Computed values

With GGA-PBEsol, we obtain for ordered Hf0.5Zr0.5N (space group R3m, #160) a ρ0λ averaged over transport directions of 12.53 10⁻¹⁶ Ω m², a basal-plane resistivity scaling figure of merit (ρ0λ) of 12.52 10⁻¹⁶ Ω m², a ρλ along the c-axis of 12.55 10⁻¹⁶ Ω m², a polycrystalline Poisson's ratio ν (Hill average) of 0.316, a longitudinal wave velocity of the polycrystalline aggregate of 6.054 km/s and a S-wave velocity of the polycrystalline material of 3.142 km/s.
With r²SCAN+SOC, we obtain for a two-dimensional (2D) nanosheet of TlGaTeS (space group R3m, #160) (1 layer) (remark: doubtful: it includes the strain energy of another functional's geometry) a cleaving energy of 0.0 J m-2.
Calculations on ScZrN2 (space group R-3m, #166) with r²SCAN yield a r2SCAN electron-phonon resistivity at room temperature in the lowest-resistivity direction of 13.16 μΩ cm, a maximum-to-minimum directional resistivity ratio from the r²SCAN functional of 1.07, a r2SCAN electron-phonon resistivity at 77 K in the Ziman approximation of 0.74 μΩ cm, a temperature coefficient of the phonon-limited resistivity at room temperature of 0.48 % per K, a Drude relaxation time at room temperature (r2SCAN) of 8.5 fs and an unscreened plasma frequency ωp from the r²SCAN functional of 6.55 eV.
In experiments on AgAlO2 (P63/mmc), the volume is 11.09 Å³/atom (diffraction). With r²SCAN, we obtain for delafossite silver aluminium oxide (space group R-3m, #166) a V/N of 11 Å³ per atom.
Calculations on SrCaSc2O5 (space group Cmcm, #63) with GGA-PBE yield an E_form of -3.2 eV per atom.
With r²SCAN, we obtain for CsInSn2Te6 (space group P1, #1) a magnetization M of 0.0 μB/atom.
With HSE, we obtain for TlLaSe2 (space group P63/mmc, #194) a calculated direct band gap of 2.75 eV and a calculated E_gap with SO coupling of 2.10 eV.
In the lab, unstrained ZnS (zincblende, F-43m) shows a bulk modulus of 77 GPa (low-temperature limit). Calculations on zinc-blende ZnS (space group F-43m, #216) (+2% uniaxial strain along [110]) with GGA-PBEsol yield a bulk modulus B of 77 GPa.
Calculations on Al3PAsSb (space group Imm2) with PET-OMAD-S (machine-learned potential) yield a VRH shear modulus G of 32.75 GPa, an E_Hill of 84.18 GPa, a polycrystalline Poisson's ratio ν (Hill average) of 0.285, an estimated Vickers hardness (empirical correlation) of 4.945 GPa, a longitudinal wave velocity of the polycrystalline aggregate of 5.524 km/s and a S-wave velocity of the polycrystalline material of 3.028 km/s.
In the lab, Sr3CrN4 (Pbca) shows a volume of 17.02 Å³/atom (293 K, diffraction). With a learned potential, on a structure that the potential relaxed and DFT didn't, we obtain for Sr3CrN4 (space group R3m, #160) an equilibrium volume V0 from ML force field relaxation only (no DFT relaxation) of 15.50 Å³ per atom, a ΔEf with both energy and relaxation from an ML potential instead of DFT of -0.685 eV per atom and a MLIP energy above competing phases (MLIP-relaxed structure, no DFT relaxation) of 235 meV per atom.
With HSE, we obtain for Lu2BiO2 (space group I4/mmm, #139) a V/N of 19 Å³ per atom.
Calculations on ZrV2N2 (space group R-3m, #166) with GGA-PBE yield a shear modulus G of 103 GPa and a modulus of elasticity in tension of 268 GPa.
With PBE+D3(BJ), we obtain for a two-dimensional (2D) nanosheet of In2Ga2SSe3 (space group Cm, #8) (1 layer) a cleaving energy of 0.3 J m-2.
Calculations on GaPH2Br2 (space group C2221) with r²SCAN yield a V/N of 24 Å³ per atom.
With r²SCAN+D4, we obtain for PSBr (space group Ama2, #40) an E_form of -0.3 eV per atom.
Calculations on Au2TlBi (space group P-6m2, #187) with isotropic Eliashberg theory in PBEsol yield a superconducting transition temperature from isotropic Eliashberg theory of 0.7 K.